DFT results

Cd MOF-74 with Mg on 3 of six sites and N on its rings / the DFT code (rVV10) / energy released on binding PH₃ 70.3 kJ mol⁻¹ / energy released on binding CO₂ 54.8 kJ mol⁻¹ / D_f 11 angstrom
ScGeS₃ in R3̄ / rev-vdW-DF2 / crystal density 3.27 g/cm3
ZnCo₄O₈ in F4̄3m / r²SCAN / crystal density 5.59 g/cm3 / E_hull (compound itself excluded from the hull) 46 meV per atom / E_coh 4.59 eV/atom / DOS at the Fermi level 0.70 per eV per atom
UTeO₆(011̄2) in R3̄ / DD-RSH-CAM, with the vacuum from r2SCAN+rVV10 / surface IP (DD-RSH-CAM) 10.67 eV / surface DD-RSH-CAM electron affinity 6.13 eV
NaSnP in P6₃mc / r2SCAN+rVV10 / crystal density 3.80 g/cm3 / E_hull (compound itself excluded from the hull) -40 meV per atom / E_coh 3.11 eV/atom
hexagonal CrSi₂ / PET-OMAD-S (machine-learned potential) / bulk modulus B_0 201 GPa [experiment: bulk modulus = 172 GPa (single crystal)]
TiMo4 in I4/m, (110) surface, 15.0 Å film / GGA-PBE / work function 3.90 eV
Rb₂O₂ in Immm, start: r²SCAN / G0W0@r2SCAN / lowest direct QP gap from one-shot GW starting from r2SCAN 4.63 eV / ΔE_g (direct minus fundamental, G0W0 from r²SCAN) 0.06 eV
In₂AlNP₂ in Imm2 / r²SCAN / calculated direct gap E_g,dir 0.353 eV
Na2HfSe3 in P-31m, gap: G0W0 / the Bethe-Salpeter equation (on r2SCAN's bands, from G0W0's gap) / calculated energy of the lowest optically active exciton (with E_g from G0W0) 2.89 eV
Ba₃CdO₄ in Pm3̄m / r²SCAN / calculated band gap 0.00 eV
TaO2 in P21/c / r²SCAN / crystal density 10.11 g/cm3 / E_hull (compound itself excluded from the hull) 40 meV per atom / E_coh 7.40 eV/atom [experiment: TaO2 (P42/mnm): density = 9950 kg/m³]
MnBeSi in Imm2 / r²SCAN / crystal density 4.95 g/cm3 / E_coh 4.04 eV/atom / DOS at the Fermi level 0.42 per eV per atom
MoCl₃ in Pmmn / r2SCAN+rVV10 / E_form -1.25 eV/atom [experiment: MoCl3 (monoclinic): formation enthalpy = -1.02 eV/atom (298 K)]
RhCuTi₂ in P4/mmm / GGA-PBEsol / average volume per atom 14.2 Å³/atom
BaSeS in Cc / vdW-DF-cx / total magnetic moment per atom 0.00 μ_B/atom
NaSiBO₄ in Pc, no spin / r²SCAN / crystal density 2.78 g/cm3 / E_coh 6.04 eV/atom
MnGa₂Se₄ in I4̄ / r2SCAN+rVV10 / bulk modulus B_0 42 GPa [experiment: bulk modulus = 44 GPa (low-pressure tetragonal phase, high-pressure X-ray diffraction)]
RbF in Pm3̄m / r²SCAN / crystal density 4.51 g/cm3 / E_coh 3.63 eV/atom [experiment: RbF (Fm-3m): cohesive energy = 717 kJ/mol (heats of formation); RbF (NaCl structure, Fm-3m): density = 3.844 g/cm³ (298 K, X-ray density, X-ray diffraction)]
orthorhombic CaSnO₃ / a hybrid's calculation of manganese's light (HSE06 ΔSCF on r2SCAN+U's structure, scaled to measurement) / emission energy E_em of Mn²⁺ 2.04 eV
WI2Cl2 in Cmmm / r²SCAN / calculated band gap 0.00 eV
TiCuAuZn in F4̄3m / r²SCAN / average volume per atom 14.7 Å³/atom
TlCaHfF₇ in Cmcm / r²SCAN / crystal density 5.69 g/cm3 / E_hull (compound itself excluded from the hull) -2 meV per atom / E_coh 5.41 eV/atom
Pd₄Be₃ in I4/mmm / GGA-PBEsol / room-temperature resistivity 5.1 micro-ohm cm
KTaO3 in Pm-3m / r²SCAN (remark: without LO-TO splitting) / maximum zone-center phonon frequency (no LO-TO splitting) 531 cm^-1 [experiment: highest zone-centre phonon = 543 cm⁻¹ (powder, 300 K, infrared reflectivity)]
LiInSnO₄ in Imma / HSE / calculated smallest valence-to-conduction band separation at the same k-point 3.88 eV
MnVO₃ in Pna2₁ / r²SCAN / crystal density 4.71 g/cm3 / E_hull (compound itself excluded from the hull) 21 meV per atom / E_coh 5.67 eV/atom
Gd₂HgO₄ in C2/m / r²SCAN / calculated band gap 2.72 eV
YAg₂Cd in Fm3̄m / r²SCAN / average volume per atom 20.9 Å³/atom
Li₄MgNiSn₂ in Pmm2 / r²SCAN / E_form -0.35 eV/atom
LiBH3 in Pa-3 / r²SCAN / E_form -0.35 eV/atom
Nb₂N in P6₃/mmc / r²SCAN / E_form -0.76 eV/atom [experiment: Nb2N (phase not stated): formation enthalpy = -253.1 kJ/mol (298 K)]